Simulation summary

Formula & Space group & Method & Result & measured \\
\hline
BaPtSb & P-6m2 & r2SCAN meta-GGA & superconducting gap 0.28 meV; gap spread 40 %; London penetration depth 59 nm; coherence length 270 nm; Sommerfeld coefficient with phonon enhancement 6.8 mJ/(K² mol of formula units); states of both spins at Fermi level 0.57 per eV per atom & Sommerfeld coefficient 6.87 mJ/(mol K²) (by heat capacity, on single crystals) \\
C16 Zr2Ni & I4/mcm & r2SCAN meta-GGA & superconducting gap 0.69 meV; gap spread 42 %; London penetration depth 85 nm; coherence length 43 nm; Sommerfeld coefficient with phonon enhancement 13 mJ/(K² mol of formula units); states of both spins at Fermi level 1.03 per eV per atom & Sommerfeld coefficient 18 mJ/(mol K²) (at a low temperature, by calorimetry) \\
C40 NbSi$_2$ & - & r2SCAN meta-GGA & superconducting gap 0.034 meV; London penetration depth 66 nm; coherence length 2100 nm; Sommerfeld coefficient with phonon enhancement 3.1 mJ/(K² mol of formula units); states of both spins at Fermi level 0.33 per eV per atom; plasma energy 3.5 eV & Sommerfeld coefficient 3.45 mJ/(mol K²) (low-temperature specific heat), plasma energy 2.3 eV (Drude fit to optical constants) \\
CsCl-type NiSi & - & r2SCAN meta-GGA & superconducting gap 0.11 meV; London penetration depth 41 nm; coherence length 1100 nm; Sommerfeld coefficient with phonon enhancement 1.5 mJ/(K² mol of formula units); states of both spins at Fermi level 0.21 per eV per atom; plasma energy 5.9 eV & NiSi (Pnma): Sommerfeld coefficient 1.73 mJ/(mol K²), plasma energy 3.8 eV (Drude fit to optical constants) \\
α-PdBi2 & C2/m & PBEsol+SOC & superconducting gap 0.093 meV; London penetration depth 65 nm; coherence length 900 nm; Sommerfeld coefficient with phonon enhancement 3.8 mJ/(K² mol of formula units); states of both spins at Fermi level 0.36 per eV per atom; plasma energy 3.7 eV & Sommerfeld coefficient 3.6 mJ/(mol K²) (from the heat capacity, on a single crystal) \\
α-ThSi2-type LaSi$_2$ & - & r2SCAN meta-GGA & superconducting gap 0.29 meV; gap spread 22 %; London penetration depth 49 nm; coherence length 320 nm; Sommerfeld coefficient with phonon enhancement 4.9 mJ/(K² mol of formula units); states of both spins at Fermi level 0.45 per eV per atom & Sommerfeld coefficient 6 mJ/(mol K²) (ThSi2 type, polycrystal) \\
β′-AlTiNi$_2$ & - & r2SCAN meta-GGA & superconducting gap 0.43 meV; gap spread 57 %; London penetration depth 58 nm; coherence length 100 nm; Sommerfeld coefficient with phonon enhancement 12 mJ/(K² mol of formula units); states of both spins at Fermi level 0.81 per eV per atom & Sommerfeld coefficient 13.368 mJ/(mol K²) (Heusler) \\
AlSrSi & P$\bar{6}$m2 & r2SCAN meta-GGA & superconducting gap 0.74 meV; gap spread 62 %; London penetration depth 65 nm; coherence length 100 nm; Sommerfeld coefficient with phonon enhancement 4.8 mJ/(K² mol of formula units); states of both spins at Fermi level 0.39 per eV per atom & AlSrSi (phase not stated): Sommerfeld coefficient 5.4 mJ/(mol K²) \\